DFT results

Task: estimate the r2SCAN result for the Co-Pd-Pt compound Co2Pd9Pt (space group No. 123).
Answer: E_above_hull 31 meV/atom, cohesive energy E_c 4.35 eV per atom, DOS at the Fermi level 0.99 per eV per atom, γ_band 28.0 mJ/(mol K²), density ρ 12.12 g/cc and E_form (SOC) -0.009 eV per atom

Task: estimate the r2SCAN result for CoTa4S8 (cobalt tantalum sulfide) (space group No. 194).
Answer: E_above_hull 0.0 meV/atom, cohesive energy E_c 5.81 eV per atom, DOS at the Fermi level 0.30 per eV per atom, γ_band 9.1 mJ/(mol K²), density ρ 7.47 g/cc and E_form (SOC) -1.172 eV per atom

Task: estimate the r2SCAN result for Ru2MoGa (space group Fm-3m).
Answer: E_above_hull 63 meV/atom, cohesive energy E_c 5.44 eV per atom, DOS at the Fermi level 0.54 per eV per atom, γ_band 5.12 mJ/(mol K²) and density ρ 10.79 g/cc

Task: estimate the r2SCAN result for the Y-Rh-Al compound YRhAl5 (space group No. 123).
Answer: E_above_hull 26 meV/atom, cohesive energy E_c 4.60 eV per atom, DOS at the Fermi level 0.26 per eV per atom, γ_band 4.27 mJ/(mol K²) and density ρ 4.31 g/cc

Q: What does r2SCAN+rVV10 give for Y4Bi3 (space group I-43d)?
A: The E_above_hull is 37 meV/atom, the cohesive energy E_c is 4.53 eV per atom, the DOS at the Fermi level is 0.30 per eV per atom, the γ_band is 4.90 mJ/(mol K²), the density ρ is 7.95 g/cc and the E_form (SOC) is -0.933 eV per atom.

Q: What does r2SCAN give for Fe2Rh3Si (space group Cmmm)?
A: The E_above_hull is 35 meV/atom, the cohesive energy E_c is 5.51 eV per atom, the DOS at the Fermi level is 0.48 per eV per atom, the γ_band is 6.78 mJ/(mol K²) and the density ρ is 9.48 g/cc.

Q: What does r2SCAN give for Zr6AuC4 (zirconium gold carbide) (space group No. 63)?
A: The E_above_hull is 0.0 meV/atom, the cohesive energy E_c is 7.09 eV per atom, the DOS at the Fermi level is 0.36 per eV per atom, the γ_band is 9.2 mJ/(mol K²), the density ρ is 7.76 g/cc and the E_form (SOC) is -0.921 eV per atom.

Task: estimate the r2SCAN result for the La-Co-Ni compound La4Co2Ni (space group No. 122).
Answer: E_above_hull 134 meV/atom, cohesive energy E_c 4.26 eV per atom, DOS at the Fermi level 0.33 per eV per atom, γ_band 5.46 mJ/(mol K²) and density ρ 7.21 g/cc

Task: estimate the r2SCAN+rVV10 result for NiBi3Te (nickel bismuth telluride) (space group No. 11).
Answer: E_above_hull 68 meV/atom, cohesive energy E_c 3.05 eV per atom, DOS at the Fermi level 0.37 per eV per atom, γ_band 4.35 mJ/(mol K²), density ρ 9.60 g/cc and E_form (SOC) 0.007 eV per atom

Task: estimate the r2SCAN result for the Ta-Ni-Zn compound TaNi5Zn2 (space group No. 139).
Answer: E_above_hull 0.0 meV/atom, cohesive energy E_c 4.57 eV per atom, DOS at the Fermi level 0.32 per eV per atom, γ_band 5.92 mJ/(mol K²), density ρ 10.65 g/cc and E_form (SOC) -0.307 eV per atom

Task: estimate the r2SCAN result for Ba3Al (space group Cmcm).
Answer: E_above_hull 61 meV/atom, cohesive energy E_c 2.50 eV per atom, DOS at the Fermi level 0.70 per eV per atom, γ_band 6.56 mJ/(mol K²) and density ρ 3.56 g/cc

Q: What does r2SCAN give for SrMgInAl2 (space group Imm2)?
A: The E_above_hull is 17 meV/atom, the cohesive energy E_c is 2.92 eV per atom, the DOS at the Fermi level is 0.25 per eV per atom, the γ_band is 2.90 mJ/(mol K²) and the density ρ is 3.75 g/cc.

Task: estimate the r2SCAN result for the Sr-Mg-Pd compound SrMg9Pd2 (space group No. 141).
Answer: E_above_hull 25 meV/atom, cohesive energy E_c 2.40 eV per atom, DOS at the Fermi level 0.57 per eV per atom, γ_band 16.1 mJ/(mol K²) and density ρ 3.22 g/cc

Q: What does r2SCAN give for the Ca-Mg-Au-Al compound Ca2MgAu3Al4 (space group No. 115)?
A: The E_above_hull is 62 meV/atom, the cohesive energy E_c is 3.62 eV per atom, the DOS at the Fermi level is 0.48 per eV per atom, the γ_band is 11.2 mJ/(mol K²), the density ρ is 6.50 g/cc and the E_form (SOC) is -0.601 eV per atom.

Task: estimate the r2SCAN result for the V-Ir-Pt compound V3Ir2Pt3 (space group No. 71).
Answer: E_above_hull 60 meV/atom, cohesive energy E_c 6.22 eV per atom, DOS at the Fermi level 0.63 per eV per atom, γ_band 11.84 mJ/(mol K²), density ρ 16.3 g/cc and E_form (SOC) -0.554 eV per atom

Q: What does r2SCAN give for the Ca-Mg-Au-Ga compound Ca2Mg3Au2Ga (space group No. 8)?
A: The E_above_hull is 52 meV/atom, the cohesive energy E_c is 2.93 eV per atom, the DOS at the Fermi level is 0.47 per eV per atom, the γ_band is 8.96 mJ/(mol K²), the density ρ is 5.64 g/cc and the E_form (SOC) is -0.571 eV per atom.

Q: What does r2SCAN give for TmNi2Si2 (thulium nickel silicide) (space group No. 139)?
A: The E_above_hull is 0.0 meV/atom, the DOS at the Fermi level is 0.60 per eV per atom, the γ_band is 7.00 mJ/(mol K²) and the density ρ is 7.89 g/cc.

Task: estimate the r2SCAN result for perovskite-type GdRh3B.
Answer: E_above_hull 0.0 meV/atom, cohesive energy E_c 6.10 eV per atom, DOS at the Fermi level 0.44 per eV per atom, γ_band 5.20 mJ/(mol K²) and density ρ 10.74 g/cc

Task: estimate the r2SCAN result for TiMo6 (space group R-3m).
Answer: E_above_hull 2 meV/atom, cohesive energy E_c 5.60 eV per atom, DOS at the Fermi level 0.46 per eV per atom, γ_band 7.56 mJ/(mol K²) and density ρ 9.48 g/cc

Q: What does r2SCAN give for niobium monophosphide (NbP) (space group No. 187)?
A: The E_above_hull is 11 meV/atom, the cohesive energy E_c is 6.01 eV per atom, the DOS at the Fermi level is 0.19 per eV per atom, the γ_band is 0.90 mJ/(mol K²) and the density ρ is 6.42 g/cc.
Experiment gives NbP (I41md) a Sommerfeld coefficient of 0.15 mJ/(mol K²) (below 10 K, from the heat capacity, on a single crystal). Experiment gives NbP (β, I41md) a density of 6.54 g/cm³ (X-ray).

Q: What does r2SCAN give for NiRuZnGe (nickel ruthenium zinc germanide) (space group No. 47)?
A: The E_above_hull is 72 meV/atom, the cohesive energy E_c is 4.27 eV per atom, the DOS at the Fermi level is 0.39 per eV per atom, the γ_band is 3.68 mJ/(mol K²) and the density ρ is 9.73 g/cc.

Task: estimate the r2SCAN result for the Y-Ru-Ir compound Y4RuIr3 (space group No. 123).
Answer: E_above_hull 33 meV/atom, cohesive energy E_c 6.25 eV per atom, DOS at the Fermi level 0.36 per eV per atom, γ_band 6.72 mJ/(mol K²), density ρ 10.83 g/cc and E_form (SOC) -0.714 eV per atom

Task: estimate the r2SCAN result for the Ce-Cu-Sn compound CeCu2Sn2 (space group No. 129).
Answer: E_above_hull 0.0 meV/atom, cohesive energy E_c 4.10 eV per atom, DOS at the Fermi level 0.46 per eV per atom, γ_band 5.45 mJ/(mol K²), density ρ 7.93 g/cc and E_form (SOC) -0.438 eV per atom

Q: What does r2SCAN give for V11Ge8 (vanadium germanide) (space group No. 62)?
A: The E_above_hull is 0.0 meV/atom, the cohesive energy E_c is 4.73 eV per atom, the DOS at the Fermi level is 0.54 per eV per atom, the γ_band is 24.1 mJ/(mol K²) and the density ρ is 7.06 g/cc.
In the lab, it shows a density of 6.89 g/cm³ (orthorhombic).

Task: estimate the r2SCAN result for the Ca-Mg-Au-Zn compound CaMgAu2Zn2 (space group No. 164).
Answer: E_above_hull 0.0 meV/atom, cohesive energy E_c 2.82 eV per atom, DOS at the Fermi level 0.37 per eV per atom, γ_band 5.28 mJ/(mol K²), density ρ 8.35 g/cc and E_form (SOC) -0.571 eV per atom

Task: estimate the r2SCAN result for the Ru-Ag-Zn compound Ru2AgZn9 (space group No. 123).
Answer: E_above_hull 41 meV/atom, cohesive energy E_c 2.50 eV per atom, DOS at the Fermi level 0.32 per eV per atom, γ_band 9.1 mJ/(mol K²) and density ρ 8.96 g/cc

Task: estimate the r2SCAN+U result for Bi2NiCoO6 (bismuth nickel cobalt oxide) (space group No. 14).
Answer: E_above_hull 61 meV/atom, DOS at the Fermi level 0.37 per eV per atom, γ_band 8.6 mJ/(mol K²), density ρ 9.30 g/cc and E_form (SOC) -1.106 eV per atom

Task: estimate the r2SCAN result for the Ta-V-W compound Ta2V3W (space group No. 166).
Answer: E_above_hull 0.0 meV/atom, cohesive energy E_c 6.49 eV per atom, DOS at the Fermi level 0.30 per eV per atom, γ_band 4.26 mJ/(mol K²), density ρ 12.48 g/cc and E_form (SOC) -0.171 eV per atom

Q: What does r2SCAN give for La4SnGe (lanthanum tin germanide) (space group No. 11)?
A: The E_above_hull is 70 meV/atom, the cohesive energy E_c is 4.51 eV per atom, the DOS at the Fermi level is 0.78 per eV per atom, the γ_band is 11.04 mJ/(mol K²), the density ρ is 6.52 g/cc and the E_form (SOC) is -0.703 eV per atom.

Task: estimate the r2SCAN result for TaRh6Pt5 (space group Cmmm).
Answer: E_above_hull 26 meV/atom, cohesive energy E_c 6.03 eV per atom, DOS at the Fermi level 1.07 per eV per atom, γ_band 30.4 mJ/(mol K²), density ρ 16.79 g/cc and E_form (SOC) -0.286 eV per atom

Q: What does r2SCAN give for scandium monosulphide (ScS) (space group No. 194)?
A: The E_above_hull is 0.0 meV/atom, the cohesive energy E_c is 5.61 eV per atom, the DOS at the Fermi level is 0.39 per eV per atom, the γ_band is 1.86 mJ/(mol K²) and the density ρ is 3.60 g/cc.
As measured, ScS (Fm-3m) has a Sommerfeld coefficient of 5.16 mJ/(mol K²) (below 9 K, from the specific heat, on a polycrystal) and a density of 3.66 g/cm³ (x-ray).

Q: What does r2SCAN give for thorium diarsenide (ThAs2) (space group No. 62)?
A: The E_above_hull is 0.0 meV/atom, the cohesive energy E_c is 5.12 eV per atom, the DOS at the Fermi level is 0.06 per eV per atom, the γ_band is 0.39 mJ/(mol K²), the density ρ is 8.71 g/cc and the E_form (SOC) is -1.224 eV per atom.